rutile MgF2 (P4_2/mnm) by PBEsol → S_298.15 58.38 J/(mol K) [lab value: standard entropy = 13.68 cal/(mol K) (single crystal, 298.15 K, adiabatic calorimetry)]
LaPt2AuIn4 (P4/mmm), element: La by a learned potential, harmonic, on a structure that the potential relaxed and DFT didn't → ω_upper/ω_lower of the lowest phonon gap (MLIP, 1 if none) 1, zero-point vibrational energy (ZPVE) from a machine-learning interatomic potential 19.7 meV/atom, vibrational entropy at 298 K by a learned potential 358.4 J/(mol K), MLIP-predicted mean lanthanum phonon frequency 77 cm-1, 1D u_rms (La, 298 K, ML potential) 0.106 Å
CrMo3 (Fm-3m) by PET-OMAD-S (machine-learned potential) → orientation-averaged linear thermal expansion coefficient α_L(300 K) 5.580 ×10⁻⁶ K⁻¹, Grüneisen parameter at 300 K 1.604, C_p at 300 K 93.00 J/(mol K), S_298.15 111.56 J/(mol K)
w-BN (P63mc) by PET-OMAD-S (machine-learned potential) → orientation-averaged linear thermal expansion coefficient α_L(300 K) 1.825 ×10⁻⁶ K⁻¹, Grüneisen parameter at 300 K 0.834, C_p at 300 K 17.028 J/(mol K), S_298.15 7.310 J/(mol K) [lab value: linear thermal expansion coefficient = 2.7 10⁻⁶/K (wurtzite, 296 K), heat capacity = 16.45 J/(mol K) (w-BN, wurtzite, 298.15 K, adiabatic calorimetry); BN (α, P63/mmc): standard entropy = 3.67 cal/(mol K) (298 K)]
LiLuS2 (R-3m), temperature: 300 by self-consistent phonons (a learned potential corrected by PBEsol, on DFT's structure as the potential relaxed it when warm) → phonon free energy F_ph (300 K, SCPH, PBEsol-corrected machine-learning force field) -7.8 meV/atom, vibrational entropy at 300 K (SCPH, PBEsol-corrected ML potential) 117.6 J/(mol K), SCPH phonon stabilisation temperature with an interatomic potential corrected to PBEsol 0.0 K
Ir2BeSi (Fm-3m) by PBEsol, harmonic → ratio of upper to lower edge frequency of the lowest phonon band gap (PBEsol, 1 if no gap) 1.48, ZPE (PBEsol) 45.5 meV/atom, harmonic lattice entropy at 298 K from PBEsol phonons 105.6 J/(mol K)
CsCuCdTe2 (I-4m2), element: Cu by r²SCAN+rVV10, harmonic, at constant volume → C_V(298 K) from r2SCAN harmonic phonons 123.0 J/(mol K)
CsBaBi (Pnma), element: Ba by r²SCAN, harmonic, at constant volume → C_V(298 K) from r2SCAN harmonic phonons 74.4 J/(mol K)
TaW2 (I4/mmm) by PET-OMAD-S (machine-learned potential) → lowest ω_opt(Γ) (< 0 if imaginary) 153.8 cm-1, orientation-averaged linear thermal expansion coefficient α_L(300 K) 5.293 ×10⁻⁶ K⁻¹, Grüneisen parameter at 300 K 1.636, C_p at 300 K 72.12 J/(mol K), S_298.15 103.77 J/(mol K)
HoLuS3 (R3) by PBEsol, harmonic, at constant volume → constant-volume heat capacity at 298 K (PBEsol, harmonic approximation) 115.5 J/(mol K)
beta-Sn, mu star: 0.09 by PBEsol, with the coupling to phonons → γ 1.93 mJ/(mol K²) [lab value: Sommerfeld coefficient = 1.78 mJ/(mol K²) (from the heat capacity)]
Sr(OH)2·H2O (Pc) by r²SCAN+rVV10, harmonic → upper-to-lower edge frequency ratio of the lowest phonon band gap (r2SCAN, 1 if no gap) 1.06, phonon zero-point energy computed with the r2SCAN functional 180.0 meV/atom, r²SCAN-calculated S_vib at 298 K 124.0 J/(mol K)
WGeSi (P4/nmm), element: Ge by a learned potential, harmonic, at constant volume, on a structure that the potential relaxed and DFT didn't → lattice specific heat C_v at 298 K (harmonic phonons, ML potential) 67.2 J/(mol K)
HfTaNbC3 (I4mm) by PET-OMAD-S (machine-learned potential) → lowest ω_opt(Γ) (< 0 if imaginary) 126.3 cm-1, orientation-averaged linear thermal expansion coefficient α_L(300 K) 6.295 ×10⁻⁶ K⁻¹, Grüneisen parameter at 300 K 1.869, C_p at 300 K 112.80 J/(mol K), S_298.15 123.42 J/(mol K)
PbLuInS4 (Pnma), element: Pb by a learned potential, harmonic, on a structure that the potential relaxed and DFT didn't → ω_upper/ω_lower of the lowest phonon gap (MLIP, 1 if none) 1.03, zero-point vibrational energy (ZPVE) from a machine-learning interatomic potential 31.7 meV/atom, vibrational entropy at 298 K by a learned potential 249.9 J/(mol K), MLIP-predicted mean lead phonon frequency 54 cm-1, 1D u_rms (Pb, 298 K, ML potential) 0.141 Å
Sr2Fe2F10·H2O (Cmce) by harmonic phonons (r²SCAN+U, with PBEsol+U's Born charges) → S_vib (298 K, r2SCAN+U) 384 J/(mol K), minimum phonon frequency over cell-doubling q-points calculated with r2SCAN+U (negative values indicate imaginary modes) 39 cm-1, r2SCAN+U top-to-bottom frequency ratio of the first phonon gap (1 if gapless) 1.12, highest Γ-point phonon frequency without LO-TO splitting (r2SCAN+U) 3360 cm-1, lowest phonon frequency ω_min in r2SCAN+U (negative if imaginary, otherwise set to 0) 0 cm-1, r2SCAN+U frequency of the lowest zone-center optical mode (imaginary reported as negative) 60 cm-1